rhombohedral Tl₄CeBi₃Se₈ [R3̄m] / r²SCAN+rVV10 / hull distance: 2 meV/atom / atomization energy per atom: 3.46 eV atom⁻¹ / ρ: 7.70 g/cm³ / E_form (SOC): -0.685 eV atom⁻¹
LiGa(CO3)2 [R-3] / DFT (r2SCAN) / hull distance: 0.0 meV/atom / atomization energy per atom: 5.45 eV atom⁻¹ / ρ: 3.64 g/cm³
MgTe [Pm-3n] / r²SCAN+rVV10 / hull distance: 138 meV/atom / atomization energy per atom: 3.05 eV atom⁻¹ / ρ: 3.04 g/cm³ / E_form (SOC): -0.882 eV atom⁻¹; vs expt.: MgTe (P63mc): formation enthalpy = -208 kJ/mol (powder, tabulated experimental enthalpy); MgTe (phase not stated): cohesive energy = 571 kJ/mol (heats of formation); MgTe (wurtzite, P63mc): density = 3.85 g/cm³
SrZnAsI [R-3m] / r²SCAN+rVV10 / hull distance: 45 meV/atom / atomization energy per atom: 3.23 eV atom⁻¹ / ρ: 5.00 g/cm³ / E_form (SOC): -1.185 eV atom⁻¹
orthorhombic Ba₂PaO₃N [Immm] / DFT (r2SCAN) / hull distance: 0.0 meV/atom / atomization energy per atom: 6.32 eV atom⁻¹ / ρ: 7.09 g/cm³ / E_form (SOC): -2.935 eV atom⁻¹
monoclinic Rb₃NaPbO₄ [P2₁/c] / DFT (r2SCAN) / hull distance: 0.0 meV/atom / atomization energy per atom: 3.33 eV atom⁻¹ / ρ: 4.84 g/cm³ / E_form (SOC): -1.369 eV atom⁻¹
monoclinic C₁₈H₁₆BrNO₄ [P2₁] / r²SCAN+rVV10 / hull distance: 239 meV/atom / atomization energy per atom: 5.05 eV atom⁻¹ / ρ: 1.62 g/cm³
α-LiBO₂ / DFT (r2SCAN) / hull distance: 16 meV/atom / atomization energy per atom: 5.91 eV atom⁻¹ / ρ: 2.24 g/cm³; vs expt.: density = 2.18 g/cm³